Computed values

Lu2Mo4O15 (P2_1/c) | DFT (r2SCAN) | bulk modulus B_0: 51 GPa
cubic potassium hexachlorotellurate(IV) (Fm-3m) | r2SCAN+rVV10 | bulk modulus B_0: 19 GPa
TiTe3 (P21/m) | r2SCAN+rVV10 | bulk modulus B_0: 35 GPa
LiTaTeO6 (R3) | r2SCAN+rVV10 | bulk modulus B_0: 126 GPa
LuSc5N6 (P-3m1) | PET-MAD-S 1.6 (machine-learned potential) | bulk modulus B_0: 194 GPa
Ti2InC MAX phase | LAK | bulk modulus B_0: 132 GPa [experimental value: bulk modulus 148 GPa (MAX phase)]
NbVSnC (P-3m1) | DFT (r2SCAN) | bulk modulus B_0: 156 GPa
Ba4MgAu3 (Pmm2) | DFT (r2SCAN) | bulk modulus B_0: 25 GPa
V5CrFe4 (P4/mmm) | DFT (r2SCAN) | bulk modulus B_0: 109 GPa
Hf2NbRh (P4/mmm) | DFT (r2SCAN) | bulk modulus B_0: 156 GPa
Be5Te3Se2 (I-4m2) | r2SCAN+rVV10 | bulk modulus B_0: 68 GPa
BaLaScZrO6 (P2_1/m) | DFT-LDA | bulk modulus B_0: 171 GPa
LaPdSi3 (I4mm) | DFT (r2SCAN) | bulk modulus B_0: 112 GPa
VNi2Ga2 (P-3m1) | DFT (PBEsol) | bulk modulus B_0: 153 GPa
Ca2Ir2Cu (Immm) | DFT (r2SCAN) | bulk modulus B_0: 103 GPa
strontium molybdate(VI) (SrMoO4) (Cmcm) | DFT (r2SCAN) | bulk modulus B_0: 48 GPa [experimental value: SrMoO4 (scheelite, I41/a): bulk modulus 71 GPa (powder, 300 K, high-pressure x-ray diffraction)]